{"compound": "AuGeHo", "space_group": "P6₃mc", "method": "r2SCAN", "rigidity modulus [GPa]": 51.0, "Young's modulus of elasticity [GPa]": 132, "Poisson's ratio ν": 0.29, "density ρ [g/cm^3]": 11.7, "bulk modulus [GPa]": 102, "Ranganathan–Ostoja-Starzewski anisotropy index": 0.26}
{"compound": "AsP₂Sr₃", "space_group": "P6̄2m", "method": "r2SCAN+rVV10", "rigidity modulus [GPa]": 28, "Young's modulus of elasticity [GPa]": 70}
{"compound": "Al₄CoPtRh₂", "space_group": "R3̄m", "method": "r2SCAN", "rigidity modulus [GPa]": 97.7, "Young's modulus of elasticity [GPa]": 252, "Poisson's ratio ν": 0.29, "density ρ [g/cm^3]": 8.94, "bulk modulus [GPa]": 197, "Ranganathan–Ostoja-Starzewski anisotropy index": 0.32}
{"compound": "LiS₄Sc₃", "space_group": "C2/m", "method": "r2SCAN", "rigidity modulus [GPa]": 59, "Young's modulus of elasticity [GPa]": 144}
{"compound": "Ca₂Pd₇Pt₂Sr", "space_group": "R3̄m", "method": "r2SCAN", "rigidity modulus [GPa]": 37.1, "Young's modulus of elasticity [GPa]": 101, "Poisson's ratio ν": 0.36, "density ρ [g/cm^3]": 9.67, "bulk modulus [GPa]": 119, "Ranganathan–Ostoja-Starzewski anisotropy index": 1.0}
{"compound": "double perovskite LiNd₂O₆Os", "method": "r2SCAN", "rigidity modulus [GPa]": 60.4, "Young's modulus of elasticity [GPa]": 156, "Poisson's ratio ν": 0.29, "density ρ [g/cm^3]": 7.96, "bulk modulus [GPa]": 122, "Ranganathan–Ostoja-Starzewski anisotropy index": 0.50}
{"compound": "calcite-type BO₃Ti", "method": "r2SCAN", "rigidity modulus [GPa]": 78, "Young's modulus of elasticity [GPa]": 205}
{"compound": "PrPt", "space_group": "Cmcm", "method": "r2SCAN", "rigidity modulus [GPa]": 29.9, "Young's modulus of elasticity [GPa]": 81.4, "Poisson's ratio ν": 0.36, "density ρ [g/cm^3]": 11.3, "bulk modulus [GPa]": 96.5, "Ranganathan–Ostoja-Starzewski anisotropy index": 0.34}
{"compound": "Fe₆Ge₆Sc", "space_group": "P6/mmm", "method": "r2SCAN", "rigidity modulus [GPa]": 86.5, "Young's modulus of elasticity [GPa]": 213, "Poisson's ratio ν": 0.23, "density ρ [g/cm^3]": 7.53, "bulk modulus [GPa]": 133, "Ranganathan–Ostoja-Starzewski anisotropy index": 0.27}
{"compound": "C18H17NO", "space_group": "P-1", "method": "r2SCAN+rVV10", "rigidity modulus [GPa]": 5.4, "Young's modulus of elasticity [GPa]": 14.2, "Poisson's ratio ν": 0.32, "density ρ [g/cm^3]": 1.37, "bulk modulus [GPa]": 12.4, "Ranganathan–Ostoja-Starzewski anisotropy index": 1.9}
{"compound": "C4H10BClN2O", "space_group": "P-1", "method": "r2SCAN+rVV10", "rigidity modulus [GPa]": 6.9, "Young's modulus of elasticity [GPa]": 17.4, "Poisson's ratio ν": 0.26, "density ρ [g/cm^3]": 1.37, "bulk modulus [GPa]": 10.5, "Ranganathan–Ostoja-Starzewski anisotropy index": 3.3}
{"compound": "F₂HK₃O₆P₂", "space_group": "Cc", "method": "r2SCAN", "rigidity modulus [GPa]": 17, "Young's modulus of elasticity [GPa]": 44}
{"compound": "AsCo₂PPd₂", "space_group": "P4mm", "method": "r2SCAN", "rigidity modulus [GPa]": 63.6, "Young's modulus of elasticity [GPa]": 171, "Poisson's ratio ν": 0.34, "density ρ [g/cm^3]": 9.24, "bulk modulus [GPa]": 180, "Ranganathan–Ostoja-Starzewski anisotropy index": 0.27}
{"compound": "Ba₂GeSi", "space_group": "Amm2", "method": "r2SCAN", "rigidity modulus [GPa]": 20.6, "Young's modulus of elasticity [GPa]": 51.3, "Poisson's ratio ν": 0.25, "density ρ [g/cm^3]": 4.82, "bulk modulus [GPa]": 33.3, "Ranganathan–Ostoja-Starzewski anisotropy index": 1.3}
{"compound": "Co₃GeMn", "space_group": "R3m", "method": "r2SCAN", "rigidity modulus [GPa]": 74, "Young's modulus of elasticity [GPa]": 195}
{"compound": "K₃SbSe₄", "space_group": "R3c", "method": "r2SCAN+rVV10", "rigidity modulus [GPa]": 6.2, "Young's modulus of elasticity [GPa]": 16.6, "Poisson's ratio ν": 0.34, "density ρ [g/cm^3]": 3.67, "bulk modulus [GPa]": 17.2, "Ranganathan–Ostoja-Starzewski anisotropy index": 1.2}
{"compound": "GaIrO₆Y", "space_group": "P3̄1c", "method": "r2SCAN", "rigidity modulus [GPa]": 69.5, "Young's modulus of elasticity [GPa]": 183, "Poisson's ratio ν": 0.31, "density ρ [g/cm^3]": 6.79, "bulk modulus [GPa]": 157, "Ranganathan–Ostoja-Starzewski anisotropy index": 0.57}
{"compound": "ZrRuGa5", "space_group": "P4/mmm", "method": "r2SCAN", "rigidity modulus [GPa]": 54.9, "Young's modulus of elasticity [GPa]": 143, "Poisson's ratio ν": 0.30, "density ρ [g/cm^3]": 7.61, "bulk modulus [GPa]": 119, "Ranganathan–Ostoja-Starzewski anisotropy index": 0.37}
{"compound": "Al₃CuSc₂", "space_group": "R3̄m", "method": "r2SCAN", "rigidity modulus [GPa]": 72, "Young's modulus of elasticity [GPa]": 175}
{"compound": "Ba₂Ca₃Pd₂", "space_group": "C2/m", "method": "r2SCAN", "rigidity modulus [GPa]": 10.5, "Young's modulus of elasticity [GPa]": 26.9, "Poisson's ratio ν": 0.28, "density ρ [g/cm^3]": 4.09, "bulk modulus [GPa]": 18.8, "Ranganathan–Ostoja-Starzewski anisotropy index": 1.1}
{"compound": "La₅RuSn₂", "space_group": "Pbam", "method": "r2SCAN", "rigidity modulus [GPa]": 23.4, "Young's modulus of elasticity [GPa]": 60.7, "Poisson's ratio ν": 0.29, "density ρ [g/cm^3]": 6.71, "bulk modulus [GPa]": 48.1, "Ranganathan–Ostoja-Starzewski anisotropy index": 0.39}
{"compound": "B₄ScZr", "space_group": "P6/mmm", "method": "r2SCAN", "rigidity modulus [GPa]": 223, "Young's modulus of elasticity [GPa]": 498, "Poisson's ratio ν": 0.12, "density ρ [g/cm^3]": 4.88, "bulk modulus [GPa]": 217, "Ranganathan–Ostoja-Starzewski anisotropy index": 0.11}
{"compound": "BeCd₃S₄", "space_group": "Pmn2₁", "method": "r2SCAN+rVV10", "rigidity modulus [GPa]": 23, "Young's modulus of elasticity [GPa]": 63}
{"compound": "CsAg2In", "space_group": "Pmmn", "method": "r2SCAN", "rigidity modulus [GPa]": 8, "Young's modulus of elasticity [GPa]": 22}
{"compound": "Hg₅Se₄Te", "space_group": "P3m1", "method": "r2SCAN+rVV10", "rigidity modulus [GPa]": 12, "Young's modulus of elasticity [GPa]": 33}
{"compound": "Mg₂PdZn₆", "space_group": "C2/m", "method": "r2SCAN", "rigidity modulus [GPa]": 27.1, "Young's modulus of elasticity [GPa]": 73.1, "Poisson's ratio ν": 0.35, "density ρ [g/cm^3]": 6.25, "bulk modulus [GPa]": 79.9, "Ranganathan–Ostoja-Starzewski anisotropy index": 2.9}
{"compound": "InSb", "method": "r2SCAN+rVV10", "rigidity modulus [GPa]": 22, "Young's modulus of elasticity [GPa]": 58, "measured": "shear modulus = 22.1 GPa (isotropic average of measured elastic constants), Young's modulus = 61.9 GPa (zincblende, isotropic polycrystal average)"}
{"compound": "O₄Sr₂Tc", "space_group": "I4/mmm", "method": "r2SCAN", "rigidity modulus [GPa]": 77.1, "Young's modulus of elasticity [GPa]": 196, "Poisson's ratio ν": 0.27, "density ρ [g/cm^3]": 5.73, "bulk modulus [GPa]": 142, "Ranganathan–Ostoja-Starzewski anisotropy index": 0.25}
{"compound": "GeO₁₃Sn₂Ta₄", "space_group": "P1", "method": "PBEsol", "rigidity modulus [GPa]": 66, "Young's modulus of elasticity [GPa]": 165}
{"compound": "Pr(NH₂SO₃)₃·2H₂O", "space_group": "P1̄", "method": "r2SCAN+rVV10", "rigidity modulus [GPa]": 15.9, "Young's modulus of elasticity [GPa]": 40.3, "Poisson's ratio ν": 0.26, "density ρ [g/cm^3]": 2.73, "bulk modulus [GPa]": 26.0, "Ranganathan–Ostoja-Starzewski anisotropy index": 1.2}
{"compound": "PdSe₂", "space_group": "P2₁/c", "method": "r2SCAN+rVV10", "rigidity modulus [GPa]": 21.0, "Young's modulus of elasticity [GPa]": 54.0, "Poisson's ratio ν": 0.29, "density ρ [g/cm^3]": 6.68, "bulk modulus [GPa]": 31.4, "Ranganathan–Ostoja-Starzewski anisotropy index": 12, "measured": "PdSe2 (distorted pyrite-type orthorhombic, Pbca): density = 6.77 g/cm³"}
{"compound": "Ag₃Ga₈Ho₃", "space_group": "Immm", "method": "r2SCAN", "rigidity modulus [GPa]": 50.8, "Young's modulus of elasticity [GPa]": 129, "Poisson's ratio ν": 0.26, "density ρ [g/cm^3]": 8.81, "bulk modulus [GPa]": 90.9, "Ranganathan–Ostoja-Starzewski anisotropy index": 0.32}